Simulation summary

DFT-PBEsol gives NiFe8Pt [Cmmm, #65] a net moment of 1.94 μB per atom. DFT-HSE06 gives Fe3IrN [Pm-3m] a net moment of 2.00 μB per atom. HSE06+D3 predicts that C4H12Br4CuN2 [C2/c, #15] (pressure: 3 GPa) has a net moment of 0.04 μB per atom. DFT-r2SCAN predicts that Sr2CrMn2P2O2 [I4/mmm, #139] has a net moment of 0.00 μB per atom. DFT-r2SCAN gives Fr2RbPbF6 [Fm-3m, #225] a net moment of 0.00 μB per atom. DFT-r2SCAN gives Mn9Au31 [P4/m, #83] a net moment of 0.00 μB per atom. DFT-HSE06 gives Heusler MnCo2Si [Fm-3m] (+1% biaxial strain in the (001) plane, other dimensions held) a net moment of 1.27 μB per atom. Experiment gives unstrained MnCo2Si (Fm-3m) a saturation moment per atom of 1.27 μB. DFT-r2SCAN predicts that Eu3Rh4Al12 [P63/mmc, #194] has a net moment of 1.14 μB per atom. DFT-r2SCAN gives Gd2YNi3Al3 [Amm2, #38] a net moment of 0.00 μB per atom. r2SCAN+rVV10 predicts that AgSi3As5 [P63mc, #186] has a net moment of 0.00 μB per atom. DFT-r2SCAN predicts that Ce2PaS6 [Immm, #71] has a net moment of 0.00 μB per atom. r2SCANh predicts that spinel CoCr2O4 [Fd-3m, #227] has a net moment of 0.43 μB per atom. When it is measured, the saturation moment per atom is 0.0257 μB (spinel). r2SCAN+U predicts that La2NiScO6 [P21/c, #14] has a net moment of 0.00 μB per atom. DFT-HSE06 gives CaZn2Ti2Nb2O12 [R-3] a net moment of 0.00 μB per atom. DFT-r2SCAN gives Ti6VBi2 [P-62m, #189] a net moment of 0.00 μB per atom. r2SCAN+rVV10 gives NiNb8PTe8 [Pba2] a net moment of 0.00 μB per atom. PBEsol+SOC predicts that Mn2CoSn [F-43m, #216] (-2% (111) biaxial strain) (remark: doubtful: the run may have ended in a false, metastable or unconverged electronic or spin state) has a net moment of 1.87 μB per atom. As measured, unstrained Mn2CoSn (F-43m) has a saturation moment per atom of 0.745 μB (polycrystal, 5 K, SQUID). DFT-r2SCAN gives Co4NiIr3 [C2/m, #12] a net moment of 1.42 μB per atom. DFT-PBEsol predicts that TiTaRu2 [Fm-3m] has a net moment of 0.00 μB per atom. WC gives Ta6Mn4CoPd [I4/mmm] a net moment of 0.13 μB per atom. DFT-r2SCAN predicts that La2RhSi2 [C2/m, #12] has a net moment of 0.00 μB per atom. DFT-r2SCAN predicts that Zr2RuAl3 [P63/mmc, #194] has a net moment of 0.09 μB per atom. r2SCAN+rVV10 gives Cr2NbSe6 [C2/m, #12] a net moment of 0.58 μB per atom. DFT-r2SCAN predicts that Mg3TeO6 [R-3, #148] has a net moment of 0.00 μB per atom. r2SCAN+rVV10 predicts that NiCo5Te12 [C2/m, #12] has a net moment of 0.00 μB per atom. r2SCAN+rVV10 gives Rb3InNp3S8 [R-3m, #166] a net moment of 0.73 μB per atom. r2SCAN+rVV10 predicts that CrSiS3 [R-3, #148] has a net moment of 0.00 μB per atom. DFT-r2SCAN gives Cr3CoNi12 [P4/mmm, #123] a net moment of 0.86 μB per atom. r2SCAN+rVV10 predicts that TiSn3Sb5 [Pm] has a net moment of 0.00 μB per atom. r2SCANh predicts that MoInOCl4 [C2] has a net moment of 0.14 μB per atom. DFT-r2SCAN gives CeY2PuO8 [Pmmm, #47] a net moment of 0.00 μB per atom. DFT (LDA) predicts that Nb3NiO8 [Cm, #8] (constrained to the V3NiO8 lattice) (remark: doubtful: a control may not isolate what it is meant to, or may not be quite as described) has a net moment of 0.10 μB per atom.